DFT results

Crystal & Symmetry & System & measured & Method & Computed minimum direct band gap [eV] \\
\hline
Ga₄PAs₃ & I-42m, no. 121 & - & Ga4PAs3 (alloy, F-43m): band gap = 1.72 eV (film, photoluminescence) & DFT-HSE06 & 1.706 \\
SrB₂PtO₆ & R-3, no. 148 & at 6 GPa & - & DFT-HSE06 & 4.340 \\